Computed values

Q: What does DFT-r2SCAN give for Ba2ZnGa4Al3 (P-4m2)?
A: The unscreened free-carrier plasma energy ħω_p is 3.93 eV, the minimum unscreened ħω_p over polarizations is 2.83 eV, the lowest plasmon excitation energy is 11.94 eV, the solar absorptance α_s (opaque) is 40 %, the luminous transmittance of a 10 nm thick film is 17 % and the width of the photon-energy range with hyperbolic dispersion is 0.00 eV.

Task: estimate the r2SCAN+rVV10 result for BiSb3Te2Y6 (C2/m).
Answer: plasma frequency 3.82 eV, root-mean-square Fermi velocity 7.51 ×10⁵ m/s, product of resistivity and mean free path 25.8 ×10⁻¹⁶ Ω m², minimum unscreened plasma frequency 3.67 eV, plasma frequency along the direction where it is highest 3.93 eV and ρλ product along the best axis 24.5 ×10⁻¹⁶ Ω m²

Q: What does r2SCAN shifted to the HSE06 gap give for Pr2HfS5 (Pnma) (remark: 4f levels left out)?
A: The calculated absorption onset relative to the band gap is 0.70 eV, the direct absorption onset at α = 10 μm⁻¹ is 3.22 eV, the direct-transition absorption coefficient α(589 nm) is 0.092 per μm and the ideal PCE at 0.5 μm absorber thickness (direct transitions only) is 10.5 %.

Task: estimate the DFT-r2SCAN result for AgCa4Ga (P4/mmm).
Answer: spectral reflectance R(λ) at 450 nm 53 %, spectral reflectance R(λ) at 550 nm 69 %, spectral reflectance R(λ) at 633 nm 74 % and spectral reflectance R(λ) at 650 nm 76 %

Task: estimate the DFT-r2SCAN result for CMgMnRh2 (P4/mmm).
Answer: minimum manganese–carbon bond distance d_min 1.98 Å, minimum rhodium–carbon bond distance d_min 2.03 Å and minimum magnesium–rhodium bond distance d_min 2.83 Å

Task: estimate the DFT-r2SCAN result for AuCu4Y (F-43m).
Answer: plasma frequency 3.59 eV, root-mean-square Fermi velocity 3.50 ×10⁵ m/s and product of resistivity and mean free path 16.0 ×10⁻¹⁶ Ω m²

Q: What does r2SCAN+rVV10 give for BeCl4InK (P2_1/m)?
A: The modulus of elasticity in shear is 7.8 GPa, the elastic modulus is 20.5 GPa, the Poisson's ratio (μ) is 0.31, the mass density is 2.84 g/cm^3, the bulk modulus B is 17.3 GPa and the universal elastic anisotropy index is 1.8.

Q: What does DFT-HSE06 give for a pair made of B incorporated on the Si sublattice and N incorporated on the O sublattice in α-quartz O2Si (remark: B_Si–N_O(+3) may not be converged; the host may rearrange around B_Si–N_O(+3))?
A: The magnetic moment (q = +3) is 1 Bohr magnetons.

Q: What does DFT-r2SCAN give for CuGaLaNi (R3m)?
A: The V_zz at the La nucleus is -8.32 ×10²¹ V/m², the EFG asymmetry parameter η at the La site is 0.00, the magnitude of the La quadrupole coupling constant is 41.4 MHz, the highest-frequency La NQR line is 8.88 MHz, the V_zz at the Ni nucleus is 7.33 ×10²¹ V/m² and the EFG asymmetry parameter η at the Ni site is 0.00.

Task: estimate the r2SCAN+rVV10 result for Ba5GaI5 (C2/m).
Answer: C46 1.0 GPa

Q: What does DFT-HSE06 give for F6KNb (Fm-3m)?
A: The calculated minimum direct band gap is 7.75 eV.

Q: What does DFT-r2SCAN give for F2La2O7Ta2 (C2/m)?
A: The b-axis electron effective mass is 1.3 mₑ, the effective mass m_n* for electrons 23° away from [10−1] is 5.6 mₑ and the effective mass m_n* for electrons 23° away from [101] is 13 mₑ.

Q: What does HSE06 with spin–orbit coupling give for Ag6S8TaV (P-4m2)?
A: The 900 K conductivity-to-relaxation-time ratio (undoped) is 0.00016 ×10¹⁸ per Ω m s.

Q: What does DFT-r2SCAN give for La2Ni3Rh (R-3m)?
A: The ε_2^inter(3 eV) is 22 and the ε_2^inter(5 eV) is 8.7.

Task: estimate the DFT-r2SCAN result for RbBa2Os3O12 (R-3m).
Answer: MFA critical temperature T_c 85 K and Curie-Weiss temperature θ_CW 85 K

Q: What does DFT-HSE06 give for AlCo2W (Fm-3m)?
A: The mean density of states in a window of roughly ±0.2 eV centred on E_F is 0.309 states/eV per atom, the spin polarization near the Fermi level is 94.01 % and the largest local magnetic moment (spin contribution) is 1.477 Bohr magnetons.

Q: What does DFT (LDA) give for matlockite-type ClFSr (P4/nmm)?
A: The elastic tensor component C33 is 91.3 GPa, the elastic tensor component C44 is 32.5 GPa and the elastic tensor component C66 is 36.1 GPa.
Measurements on it find a C33 of 76.8 GPa (ultrasonic and Brillouin scattering), a C44 of 28.7 GPa (ultrasonic and Brillouin scattering) and a C66 of 31.5 GPa (ultrasonic and Brillouin scattering).

Task: estimate the DFT-r2SCAN result for double perovskite CaO6Sr2Te.
Answer: electron Fröhlich parameter α_e 2.48, conduction-band polaron binding energy 147 meV, electron effective mass including polaronic renormalisation 0.87 mₑ and effective LO phonon energy ħω_LO 57 meV

Q: What does PBE0 give for MnNa2S4Sn (I-4) (+1% biaxial strain in the (001) plane)?
A: The calculated bandgap is 3.72 eV.
As measured, unstrained NaSn0.5Mn0.5S2 (alloy, trigonal, R-3m) has a band gap of 0.7 eV.

Q: What does PBEsol+U give for CsLuS2 (R-3m)?
A: The cell volume per atom is 26.8 Å^3/atom.

Q: What does DFT-r2SCAN give for FeMoRh6 (P4/mmm)?
A: The avg. Bader vol. (Mo) is 12.2 Å^3, the avg. Bader vol. (Fe) is 10.2 Å^3 and the avg. Bader vol. (Rh) is 14.6 Å^3.

Q: What does r2SCAN with HSE06 band edges give for Si on Ga's site in CuMg2GaSe4 (I-42m) (remark: further charges may be stable)?
A: The E_ZPL (hole capture, initial charge -1) is 2.06 eV, the relaxation energy for hole capture in charge state -1 is 1.02 eV, the emission peak energy for radiative hole capture in charge state -1 is 1.04 eV and the 300 K emission peak width (FWHM) for capture of a VBM hole by the -1 charge state is 0.55 eV.

Q: What does r2SCAN+rVV10 give for Bi2Ge2S5 (R3m)?
A: The lowest Γ-point phonon frequency excluding acoustic modes (imaginary reported as negative) is 30.47 cm^-1.

Q: What does r2SCAN+U+rVV10 give for C2H14Mn2N2O10P2 (P1)?
A: The calculated minimum direct band gap is 4.03 eV.

Task: estimate the DFT-r2SCAN result for O12Se3W (C2) (+1% uniaxial strain along [001]).
Answer: strain energy per atom 0.624 meV/atom and uniaxial stress (tension positive) 2.421 GPa

Q: What does r2SCAN with spin–orbit coupling give for InNOZn (Pmc2_1) (remark: The undoped crystal's own electrons and holes change the coefficient by 10 μV/K or more up to 10¹⁸ per cm³ at 300 K, up to 10¹⁹ at 600 K and up to 10²⁰ at 900 K, and the second set's often at heavier doping and lower temperature too. Those values, of which some even have their sign reversed, hang on the gap, and on giving electrons and holes the same relaxation time. r2SCAN usually makes a gap too narrow. HSE06 gives these bands a gap of 1.10 eV)?
A: The σ_a/τ (undoped, 300 K) is 0.075 ×10¹⁸ per Ω m s, the σ_a/τ (undoped, 600 K) is 0.92 ×10¹⁸ per Ω m s, the σ_a/τ (undoped, 900 K) is 2.5 ×10¹⁸ per Ω m s, the b-axis electrical conductivity per relaxation time σ/τ of the undoped material at 300 K is 0.057 ×10¹⁸ per Ω m s, the b-axis electrical conductivity per relaxation time σ/τ of the undoped material at 600 K is 0.75 ×10¹⁸ per Ω m s and the b-axis electrical conductivity per relaxation time σ/τ of the undoped material at 900 K is 2.1 ×10¹⁸ per Ω m s.

Q: What does r2SCAN with HSE06 band edges give for an O vacancy defect in ordered Cd0.75Zn0.25O (Pmn2_1) (site 4b at 0.23 0.68 0.6, in the growth that favours it most) (remark: further charges may be stable)?
A: The formation energy for E_F in the middle of the band gap is -0.69 eV.

Task: estimate the DFT-r2SCAN result for InNb5 (P4/mmm).
Answer: formation energy from the elements -0.04 eV/atom

Q: What does r2SCAN with HSE06 band edges give for a Ge vacancy defect in Ge3O4 (P4_2/mbc) (site 8h at 0.15 0.17 0, in the growth that favours it most) (remark: further charges may be stable)?
A: The formation energy for E_F in the middle of the band gap is 0.77 eV.

Q: What does DFT-r2SCAN give for GeS3Sc4 (I4/mmm)?
A: The color coordinate L* is 65, the CIELAB red-green coordinate a* is -3, the b* is 1 and the chroma (C*_ab) is 3.

Task: estimate the DFT-r2SCAN result for Cu2Ga9La3 (Immm).
Answer: average Bader charge of La 1.38 e, average Bader charge of Cu -0.35 e and average Bader charge of Ga -0.38 e

Task: estimate the DFT-HSE06 result for CrP (I41md) (remark: without LO-TO splitting).
Answer: maximum zone-center phonon frequency (no LO-TO splitting) 472 cm^-1